First-principles data

## SnTi4MgC2 in P-6m2
DFT-r2SCAN results
G-modulus: 75.3 GPa
Young modulus: 187 GPa
Poisson ratio: 0.24
crystallographic density D_x: 4.90 g/cm3
bulk modulus of elasticity: 120 GPa

## Bi2O3 in P2_1/c
DFT-r2SCAN results
G-modulus: 26.0 GPa
Young modulus: 63.2 GPa
Poisson ratio: 0.22
crystallographic density D_x: 9.17 g/cm3
bulk modulus of elasticity: 34.4 GPa
A_U: 1.0
measured: Bi2O3 (alpha, monoclinic, P21/c): bulk modulus 85.4 GPa (powder, 300 K, high-pressure synchrotron XRD); Bi2O3 (bismite, P21/c): density 9 g/cm³; Bi2O3 (β (tetragonal)): Young's modulus 90 GPa (490 nm film on fused quartz, (021) oriented, nanoindentation)

## Nb5HfC6 in C2/m
DFT-r2SCAN results
G-modulus: 210 GPa
Young modulus: 512 GPa

## Y2MgVO6 in P21/c
r2SCAN+U results
G-modulus: 93.4 GPa
Young modulus: 239 GPa
Poisson ratio: 0.28
crystallographic density D_x: 5.23 g/cm3
bulk modulus of elasticity: 180 GPa
A_U: 0.13